{"formula": "rhombohedral In₃TeSe₃", "sg": "R-3", "xc": "r²SCAN+rVV10", "elastic constant C15 [GPa]": 2.2}
{"formula": "Mg2AgAu3", "sg": "C2/m", "xc": "r2SCAN", "nearest-neighbour Mg–Au distance [angstrom]": 2.74, "nearest-neighbour Ag–Au distance [angstrom]": 2.81}
{"formula": "orthorhombic YFeAl", "sg": "Imma", "xc": "r2SCAN", "B0 [GPa]": 82}
{"formula": "monoclinic Hf₃TaSe₆Te₂", "sg": "P2/m", "xc": "MS-B86bl", "electronic density of states near the Fermi level (within about 0.4 eV) [states/eV per atom]": 0.291}
{"formula": "hexagonal CoRuGa", "sg": "P6₃/mmc", "case": "(21-30)-oriented surface", "xc": "r2SCAN", "work function [eV]": 4.7}
{"formula": "Na2BaPdV2O8", "sg": "P-1", "xc": "HSE06", "calculated bandgap energy [eV]": 3.2}
{"formula": "wurtzite zinc(II) selenide", "case": "(21-30)-oriented surface, ZnSe-terminated, with ZnSe beneath, from the bulk band edges", "xc": "HSE06", "conduction band minimum below the vacuum level [eV]": 3.8, "experiment": "ZnSe (F-43m): surface electron affinity = 4.09 eV (300 K)"}
{"formula": "monoclinic Cu₂ZnIn₂Se₄S", "sg": "Cm", "xc": "PBEsol", "transverse elastic wave velocity in the polycrystal [km/s]": 2.095, "ΘD (elastic) [K]": 245.9}
{"formula": "InGa4P2As3", "sg": "R3m", "case": "+1.2% biaxial strain in the (0001) plane", "xc": "r2SCAN", "minimum optical phonon frequency ω_min at the Γ point (imaginary modes negative) [cm⁻¹]": 43.82}
{"formula": "orthorhombic EuCuScTe₃", "sg": "Cmcm", "xc": "r²SCAN+rVV10", "average net Bader charge per Eu atom [e]": 1.41, "average net Bader charge per Cu atom [e]": 0.14, "average net Bader charge per Sc atom [e]": 1.68, "average net Bader charge per Te atom [e]": -1.08}
{"formula": "orthorhombic La₂CoO₄", "xc": "r²SCAN+U", "B0 [GPa]": 135}
{"formula": "monoclinic Mn(HSO₄)₂ (manganese(II) hydrogen sulfate)", "sg": "P2₁/c", "xc": "r²SCAN+U", "B0 [GPa]": 31}
{"formula": "rhombohedral ordered SrSe₀.₅S₀.₅", "sg": "R-3m", "xc": "r²SCAN+rVV10", "upper limit of the phonon spectrum [cm⁻¹]": 269, "highest zone-center longitudinal optical phonon frequency [cm⁻¹]": 269, "average phonon frequency [cm⁻¹]": 141, "TD derived from the average phonon frequency [K]": 271, "largest phonon DOS gap [cm⁻¹]": 0, "zero-point energy [meV per atom]": 26.2}
{"formula": "cubic Sr₆In₂O", "sg": "Fm-3m", "xc": "r2SCAN", "L*": 73, "CIE a*": 5, "b* value": -3, "chroma (C*ab)": 6}
{"formula": "rhombohedral ordered BaSe₀.₅S₀.₅", "sg": "R-3m", "xc": "r²SCAN+rVV10", "mean phonon frequency ⟨ω⟩ for Ba atoms [cm⁻¹]": 88, "mean phonon frequency ⟨ω⟩ for Se atoms [cm⁻¹]": 112, "mean phonon frequency ⟨ω⟩ for S atoms [cm⁻¹]": 172}
{"formula": "CuPt4S8", "sg": "R-3m", "xc": "r2SCAN", "average imaginary part of the interband relative permittivity (800–2500 nm)": 11}
{"formula": "monoclinic UI₃Cl", "sg": "C2/m", "xc": "r²SCAN+rVV10", "centre of gravity of the occupied Cl 3p states with respect to the top of the valence band [eV]": -3.02}
{"formula": "tetragonal Ni₅GeSi", "sg": "P4/mmm", "xc": "HSE06", "calculated bandgap energy [eV]": 0.0}
{"formula": "trigonal GaSiTe₃", "sg": "P-31m", "xc": "r²SCAN+rVV10", "formation energy from the elements [eV atom⁻¹]": -0.2}
{"formula": "β-zinc oxalate", "xc": "r²SCAN+rVV10", "formation energy from the elements [eV atom⁻¹]": -1.4, "experiment": "formation enthalpy = -984.7 kJ/mol (powder)"}
{"formula": "B2 neptunium monotelluride", "case": "(110)-oriented surface, t_film = 15.7 Å", "xc": "PBEsol", "work function [eV]": 3.3}
{"formula": "CuC10N3H9Cl2", "sg": "C2", "xc": "r²SCAN+rVV10", "valence band edge splitting ΔEv between spin channels [eV]": 0.02, "onset of opposite-spin states above the bottom of the conduction band [eV]": 2.01}
{"formula": "triclinic MnAu₈Ga₂", "sg": "P-1", "xc": "r2SCAN", "ωp [eV]": 5.66, "root mean square (RMS) electron velocity on the Fermi surface [×10⁵ m/s]": 9.12, "ρ0λ product [×10⁻¹⁶ Ω m²]": 14.8, "lowest plasma frequency ωp [eV]": 5.41, "maximum plasma frequency [eV]": 5.99, "product of resistivity and electron mean free path along the most favourable axis [×10⁻¹⁶ Ω m²]": 13.4}
{"formula": "tetragonal Ba₄BiAsO", "sg": "I4mm", "xc": "HSE06+SOC", "600 K intrinsic carrier concentration [cm^-3]": 1.8e+16, "900 K intrinsic carrier concentration [cm^-3]": 3.7e+17}
{"formula": "NbW2MoSe8", "sg": "P3m1", "xc": "LDA", "electronic density of states near the Fermi level (within about 0.4 eV) [states/eV per atom]": 0.240}
{"formula": "Co2Zn11", "sg": "I-43m", "xc": "r2SCAN", "formation energy from the elements [eV atom⁻¹]": -0.1}
{"formula": "Sc3TaC2NBr", "sg": "P63mc", "xc": "r2SCAN", "net magnetic moment μ [Bohr magnetons per atom]": 0.0}
{"formula": "Fe3C-type Pt₃Si", "xc": "r2SCAN", "formation energy from the elements [eV atom⁻¹]": -0.5, "experiment": "Pt3Si (phase not stated): formation enthalpy = -211 kJ/mol (298 K)"}
{"formula": "orthorhombic AgScSnSe₄", "sg": "Imma", "case": "temp. 300 K", "xc": "r²SCAN+rVV10", "3rd-order/2nd-order force ratio in percent for thermal displacements with classical statistics": 22, "Γ_4ph as a percentage of Γ_total for heat-carrying phonons": 14, "percentage of κ_lat carried by phonon coherences": 11}
{"formula": "Ni12AlSi3", "sg": "P4/mmm", "xc": "r2SCAN", "net magnetic moment μ [Bohr magnetons per atom]": 0.1}
{"formula": "orthorhombic aluminum molybdate", "case": "C_{O} defect, on the 8d position, fractional coordinates 0.02, 0.18, 0.42", "xc": "r²SCAN with HSE06 band edges", "remark": "further charges may be stable", "number of unpaired electrons (q = +4)": 0.00, "number of unpaired electrons (q = +3)": 1, "number of unpaired electrons (q = +2)": 0.00, "number of unpaired electrons (q = +1)": 1, "number of unpaired electrons (q = -1)": 1, "number of unpaired electrons (q = -2)": 0.00}
{"formula": "Ca on CdZnTe2(001)", "xc": "r²SCAN with HSE06 band edges", "remark": "this method failed a lab check: a barrier's change between two contacts on one III–V crystal; this method failed a lab check: a barrier's change between two nitrides or other such compounds on Si or Ge", "barrier height ΦBp [eV]": 1.49}